{"compound": "InCu4Mn", "space_group": "F-43m", "system": "+3% [110] uniaxial strain, lateral dimensions fixed", "method": "DFT (LDA)", "electronic density of states near the Fermi level (within about 0.2 eV) [states/eV per atom]": 0.316, "spin polarization near EF [%]": 33.90, "largest local spin magnetic moment μ_spin [μB]": 3.740, "measured": "unstrained InCu4Mn (P63mc): ordered moment 4.5 μB (for Mn, at 22 K, by neutron diffraction)"}
{"compound": "PdZrP", "space_group": "P-62m", "method": "vdW-DF2", "electronic density of states near the Fermi level (within about 0.2 eV) [states/eV per atom]": 0.726}
{"compound": "SrMoAsO6", "space_group": "P312", "method": "r²SCAN+U", "energy separation to the next valence band of the same spin [eV]": 1.59}
{"compound": "SnMnCa", "space_group": "P4/nmm", "system": "at T = 300 K", "method": "DFT (r2SCAN)", "third-order force as a percentage of the second-order force for classical thermal displacements": 19, "Γ_4ph as a percentage of Γ_total for heat-carrying phonons": 7, "coherence contribution to lattice thermal conductivity in percent": 2}
{"compound": "HgMg2Se3", "space_group": "Cc", "method": "MVS", "electron effective mass m* [m₀]": 0.22}
{"compound": "In2Ag3Ba", "space_group": "P6/mmm", "method": "DFT (r2SCAN)", "ρ × λ (worst axis) [×10⁻¹⁶ Ω m²]": 17.7}
{"compound": "InLaGe2", "space_group": "P42mc", "method": "DFT (r2SCAN)", "mean imaginary part of the interband dielectric function from 800 to 2500 nm": 40}
{"compound": "Pt3Ti", "space_group": "Pmmn", "method": "DFT (r2SCAN)", "volume [A^3/atom]": 15.1, "measured": "Pt3Ti (P-3m1): volume 14.61 Å³/atom (diffraction)"}
{"compound": "MoNi4", "space_group": "I4/m", "method": "RPA@r²SCAN", "formation enthalpy [eV/atom]": -0.02}
{"compound": "Zr2CoGa3", "space_group": "Cm", "method": "DFT (r2SCAN)", "number of 4p electrons per gallium atom in filled states": 2.4, "Ga 4p-band center vs. EF (occupied states) [eV]": -3.17}
{"compound": "brownmillerite Al2Ca2O5", "method": "r²SCAN+U, at the ground state's structure", "estimated energy separation from the Ce³⁺ 5d state to the conduction band minimum [eV]": 0.21}
{"compound": "K3OCl", "space_group": "Pnma", "method": "r²SCAN+rVV10 shifted to the HSE06 gap", "calculated onset energy in excess of the band gap Eg [eV]": 0.05, "photon energy at which the direct absorption coefficient reaches 10 μm⁻¹ [eV]": 5.06, "linear absorption coefficient (direct transitions, 589 nm) [per μm]": 0.00, "photovoltaic efficiency limit of a 0.5 μm film from direct optical transitions [%]": 12.5}
{"compound": "Fe2Li6O7", "space_group": "P-1", "method": "hybrid DFT (HSE06)", "maximum absolute local magnetic moment on Fe (atomic-sphere integration) [μB]": 3.17}
{"compound": "Co2MnCr", "space_group": "P4/mmm", "method": "DFT (r2SCAN)", "color coordinate L*": 78, "color coordinate a*": -3, "CIELAB b* (+ yellow, − blue)": -4, "chroma C*": 5}
{"compound": "GeAsSe", "space_group": "C2/m", "system": "electrons", "method": "r²SCAN with spin–orbit coupling", "remark": "The undoped crystal's own electrons and holes change the coefficient by 10 μV/K or more up to 10¹⁸ per cm³ at 600 K and up to 10¹⁹ at 900 K, and the second set's often at heavier doping and lower temperature too. Those values hang on the gap, and on giving electrons and holes the same relaxation time. r2SCAN usually makes a gap too narrow. HSE06 gives these bands a gap of 1.06 eV", "peak τ-scaled power factor σS²/τ at 300 K [×10¹⁰ W/(m K² s)]": 19, "peak τ-scaled power factor σS²/τ at 600 K [×10¹⁰ W/(m K² s)]": 47, "peak τ-scaled power factor σS²/τ at 900 K [×10¹⁰ W/(m K² s)]": 75}
{"compound": "Cr5Sb4", "space_group": "I4/m", "method": "DFT (r2SCAN)", "N(EF) [per eV per atom]": 0.50}